When triclinic La2Ti3O9 (space group P-1, #2) is calculated with r2SCAN, the stiffness matrix element C24 is -11.0 GPa, the stiffness matrix element C25 is 5.1 GPa, the stiffness matrix element C26 is -13.6 GPa, the stiffness matrix element C34 is -13.1 GPa, the stiffness matrix element C35 is -1.5 GPa and the stiffness matrix element C36 is -11.2 GPa. When orthorhombic LiCa2Cu2 (space group Cmmm, #65) is calculated with PBEsol, the volume per atom is 23.0 Å³ per atom. We ran vdW-DF-cx on FeSi-type RuGe and found that its theoretical direct band gap is 0.25 eV. Measurements on it find a band gap of 0.15 eV (B20 cubic, ceramic, electrical resistivity). When tetragonal Rh4Ga3Ge (space group P4/mmm, #123) is calculated with r2SCAN, the bulk modulus K is 203 GPa. We ran r2SCAN+rVV10 on triclinic C9H7IN2O (space group P-1, #2) and found that its occupation n_2p per N atom is 3.6, its nitrogen 2p band centre (filled states only, valence band top at zero) is -4.60 eV, its occupation n_5p per I atom is 4.9 and its iodine 5p band centre (filled states only, valence band top at zero) is -1.63 eV. We ran r2SCAN on trigonal CaSc2S3 (space group P-3m1, #164) and found that its Sc NQCC (absolute value) is 0.758 MHz and its highest ν_NQR(Sc) is 0.162 MHz. When GeMo2N4 (space group Pc) is calculated with r2SCAN, the density is 6.75 g/cm³, the signed distance to the hull of all other phases (positive above) is 6 meV per atom, the cohesive energy is 5.32 eV atom⁻¹ and the D(E_F) is 0.01 per eV per atom. We ran r2SCAN+U on FeVMoO7 (space group P-1) (at 300 K) and found that its median group speed of heat-conducting phonon modes is 2.2 km/s.